r²SCAN run on Hf3PtCu2Zn3 (P-62m) finished: electrons per atom (filled shells, Hf 5d) = 3.3, band centre from the Fermi level (filled shells, Hf 5d) = -2.29 eV, electrons per atom (filled shells, Pt 5d) = 9.1, band centre from the Fermi level (filled shells, Pt 5d) = -3.83 eV, electrons per atom (filled shells, Cu 3d) = 9.6, band centre from the Fermi level (filled shells, Cu 3d) = -3.71 eV
r²SCAN run on WRu2Zn (Fm-3m) finished: states at Fermi level with spin-orbit coupling = 0.12 per eV per atom, cohesive energy with spin-orbit coupling = 5.49 eV/atom
r²SCAN run on SmSnF7 (P2_1/c) finished: static dielectric constant = 6
r²SCAN run on Ca3Au4In (R-3m) finished: mean Bader charge (Ca) = 1.41 e, mean Bader charge (Au) = -1.14 e, mean Bader charge (In) = 0.33 e
r²SCAN run on PdAu2Ga4 (C2/m) finished: permittivity at 633 nm (ε1) = -11, permittivity at 633 nm (ε2) = 25
PBEsol run on MgSn3 (Pm-3m) finished: density = 6.326 g/cm³, mean distance to the nearest neighbour = 3.281 Å, lattice constant a = 4.640 Å, mean distance from the Sn site to its 12 nearest neighbours = 3.281 Å
r²SCAN run on ZrNbGaGe3 (C2), (0 1 0) slab finished: surface energy = 1.6 J/m2
HSE06+D3(BJ) run on C6H14O5 (C2), at 3 GPa finished: volume = 7 Å³/atom [experiment: C6H14O5 (C2) at ambient pressure: volume = 7.92 Å³/atom (296 K, diffraction)]
PBEsol run on Ti3Zn4Al5 (Pmmm) finished: volume = 15 Å³/atom
r²SCAN run on Cs2TlPdF6 (Fm-3m) finished: calculated whole band gap of the insulating spin = 2.07 eV
sX-LDA run on Fr4RbBr5 (Immm), (0 1 0) slab, film thickness 3.6 Å finished: surface electron affinity = 1.7 eV
r²SCAN+U run on TlCuGaF6 (C2) finished: formation energy = -2.4 eV/atom
HSE06+D3 run on neodymium hexaboride (NdB6) (Pm-3m) finished: isotropic shear modulus = 123 GPa, isotropic Young's modulus = 303 GPa, isotropic Poisson's ratio = 0.235, elastic constant C11 = 514 GPa, elastic constant C12 = 29.1 GPa, elastic constant C13 = 29.1 GPa [experiment: C11 = 469 GPa (single crystal, 200 K, ultrasonic), C12 = 73 GPa (single crystal, 200 K, ultrasonic)]
r²SCAN run on Co3Al (Fm-3m) finished: states at the Fermi level = 0.71 per eV per atom
WC run on Na2CuAsS4 (I-42m) finished: calculated band gap = 0.7 eV
r²SCAN+rVV10 shifted to the HSE06 gap run on C12H12CuN10O6 (P-1) finished: onset of direct absorption at 1 per μm = 4.40 eV, calculated onset above band gap = 0.54 eV, onset of direct absorption at 10 per μm = 4.44 eV, direct absorption at 589 nm = 0.00 per μm, efficiency of an ideal solar cell 0.5 μm thick by direct absorption = 0.0 %